- PtVSe4 (space group Cm): r²SCAN+rVV10 shifted to the HSE06 gap n (E ∥ b, λ = 589 nm) 3.74, 589 nm refractive index along an indicatrix axis inclined at 5° to a 3.60, refractive index (589 nm, nearly ⊥ ab plane) 4.57
- SrYAgSe3 (space group Cmcm, no. 63), (010) face, terminated by Sr over 2 Se: r²SCAN+rVV10 ESS − EV (filled surface states) 0.25 eV, bulk CBM minus lowest unoccupied surface-state energy 0.11 eV, isotropic surface stress f (tensile positive) -0.6 N/m
- Sc4C3 (space group I-43d), Ru substituting for Sc, 1 in 16: GGA-PBEsol substitutional energy 2.21 eV
- SrP2TeO8 (space group P21/c, no. 14): r²SCAN shifted to the HSE06 gap direct absorption edge (α = 1 μm⁻¹) 5.95 eV, theoretical excess of the optical onset over the energy gap 0.14 eV, direct absorption edge (α = 10 μm⁻¹) 6.26 eV, direct optical absorption coefficient α at λ = 589 nm 0.00 per μm, ideal solar cell efficiency η (thickness L = 0.5 μm, direct absorption) 0.0 %
- Ba12P6N (space group R-3, no. 148): r²SCAN+rVV10 free-carrier plasma frequency 1.02 eV, √⟨v_F²⟩ 1.94 ×10⁵ m/s, resistivity–mean free path product (ρλ) 99.9 ×10⁻¹⁶ Ω m², lowest plasma frequency ωp 0.98 eV, largest principal plasma frequency 1.09 eV, ρ × λ (best axis) 83.8 ×10⁻¹⁶ Ω m²
- Zr2N2O (space group I4/mmm): r²SCAN+D3(BJ)-ATM theoretical largest energy gap near the Fermi level 2.040 eV, theoretical gap between the highest occupied and lowest unoccupied levels 2.040 eV
- CaPdP2O7 (space group Imma, no. 74), substitutional Co impurity at the Pd site, in the growth limit that most favours this defect: r²SCAN with HSE06 band edges (remark: further charges may be stable) E_form (EF at midgap) 0.33 eV
- Cr2B (space group Fddd), (010) surface, 3.6 Å film: PET-OMat-S (machine-learned potential) surface energy σ 3.42 J/m2
- Sc6ZnSn2 (space group P-62m, no. 189): r²SCAN shortest Sc–Zn distance 2.75 Å, shortest Sc–Sn distance 2.98 Å
- LaAuN (space group P4/nmm, no. 129): r²SCAN 2p-projected electron count per N site in the occupied bands 3.9, mean energy of the filled nitrogen 2p states measured from the Fermi level -1.87 eV
- Na2UPu2S6 (space group C2/m, no. 12): r²SCAN+rVV10 E_above_hull 63 meV atom⁻¹, cohesive energy 4.95 eV/atom, mass density 5.78 g/cm3, ΔHf (incl. SOC) -1.843 eV/atom
- CaMg9Au3 (space group C2/m, no. 12): r²SCAN small-sphere absorption in water over the 400–700 nm range 18 μm²/μm³, small-sphere absorption in water over the 700–1350 nm range 2.7 μm²/μm³
- M′-samarium orthotantalate, n-type carriers: r²SCAN+SOC maximum PF/τ at room temperature 10 ×10¹⁰ W/(m K² s), maximum PF/τ at 600 K 22 ×10¹⁰ W/(m K² s), maximum PF/τ at 900 K 28 ×10¹⁰ W/(m K² s)
- ScRuZn (space group Imma, no. 74): r²SCAN reflectivity (450 nm) 54 %, reflectivity (550 nm) 58 %, reflectivity (633 nm) 60 %, reflectivity (650 nm) 61 %
- SrAgBi (space group Pnma, no. 62), (013) face: r²SCAN+rVV10 surface energy σ 0.75 J/m2
- zirconium triselenide (ZrSe3) (space group P21/m, no. 11): r²SCAN hole Fröhlich mass 0.82 m₀, electron effective mass in the Fröhlich model 0.75 m₀
- C13H14N2O3S (space group P-1, no. 2): r²SCAN+rVV10 stiffness matrix element C44 4.1 GPa, stiffness matrix element C55 8.8 GPa, stiffness matrix element C66 7.2 GPa, stiffness matrix element C14 0.5 GPa, stiffness matrix element C15 1.2 GPa, stiffness matrix element C16 0.8 GPa
- BaAgInSe3 (space group P21/m): r²SCAN+SOC (remark: The undoped crystal's own electrons and holes change the coefficient by 10 μV/K or more up to 10¹⁸ per cm³ at 900 K, and the second set's often at heavier doping and lower temperature too. Those values hang on the gap, and on giving electrons and holes the same relaxation time. r2SCAN usually makes a gap too narrow. HSE06 gives these bands a gap of 1.30 eV) intrinsic electrical conductivity divided by the relaxation time at 600 K 0.00059 ×10¹⁸ per Ω m s, intrinsic electrical conductivity divided by the relaxation time at 900 K 0.019 ×10¹⁸ per Ω m s
- Cd5ZnS4Se2 (space group Cm, no. 8): r²SCAN me* 0.14 m₀
- 2H-tungsten(IV) sulfide (space group P63/mmc, no. 194), interstitial Cu atom: r²SCAN+rVV10 with HSE06 band edges trap level Et − Ev (+/0) 1.50 eV, donor ionization energy (+/0) 0.08 eV
- HfTiO4 (space group P21212): r²SCAN+rVV10 formation energy per atom -3.58 eV/atom [experiment: HfTiO4 (orthorhombic alpha-PbO2 type, disordered, Pbcn): formation enthalpy = -2034 kJ/mol, or -3.513 eV/atom (powder, 298 K, oxide-melt solution calorimetry with tabulated oxide enthalpies)]
- CsCdP3O9 (space group Pnma, no. 62): r²SCAN shifted to the HSE06 gap direct absorption edge (α = 1 μm⁻¹) 7.49 eV, theoretical excess of the optical onset over the energy gap 1.07 eV, direct absorption edge (α = 10 μm⁻¹) 8.10 eV, direct optical absorption coefficient α at λ = 589 nm 0.00 per μm, ideal solar cell efficiency η (thickness L = 0.5 μm, direct absorption) 0.0 %
- Ni2In2O5 (space group P2/c): r²SCAN+U magnetic moment 0.00 Bohr magnetons per atom
- WRhCoCu (space group F-43m, no. 216): r²SCAN formation energy per atom 0.08 eV/atom
- Cs2Bi2MnS5 (space group Pnma, no. 62), (101) face, terminated by S over Mn: r²SCAN+rVV10 surface energy σ 0.48 J/m2
- scheelite calcium wolframate, uniaxial [001] strain of -2%: optB88-vdW atomic volume 13.1 Å^3/atom [experiment: unstrained CaWO4 (I41/a): volume = 13.03 Å³/atom (diffraction)]
- monoclinic argentic oxide, (111) face, terminated by O over 2 Ag: r²SCAN surface energy σ 0.88 J/m2
- CaMgS2 (space group P4/mmm), +2.4% biaxial strain in the (001) plane: LDA energy relative to the unstrained structure 10.76 meV atom⁻¹, average of the two in-plane principal stresses (tension taken as positive) 3.646 GPa
- Co4RhPd (space group F-43m, no. 216): r²SCAN volume magnetization μ0M 1.44 T, spin polarisation at the Fermi level -73 %
- La2SnSe5 (space group Pbam, no. 55): r²SCAN+rVV10 theoretical band gap 0.00 eV [experiment: La2SnSe5 (phase not stated): optical gap = 1.65 eV]
- Ru2ZrGe (space group Fm-3m, no. 225): r²SCAN phonon contribution to the Helmholtz free energy (T = 50 K) 34 meV atom⁻¹, phonon contribution to the Helmholtz free energy (T = 100 K) 31 meV atom⁻¹, phonon contribution to the Helmholtz free energy (T = 200 K) 16 meV atom⁻¹, phonon contribution to the Helmholtz free energy (T = 298 K) -10 meV atom⁻¹, phonon contribution to the Helmholtz free energy (T = 600 K) -133 meV atom⁻¹, phonon contribution to the Helmholtz free energy (T = 1000 K) -355 meV atom⁻¹
- AgAu5Sb6 (space group C2/m, no. 12): r²SCAN stiffness matrix element C11 110 GPa, stiffness matrix element C12 62.7 GPa, stiffness matrix element C13 77.9 GPa, stiffness matrix element C22 116 GPa, stiffness matrix element C23 80.0 GPa, stiffness matrix element C33 96.7 GPa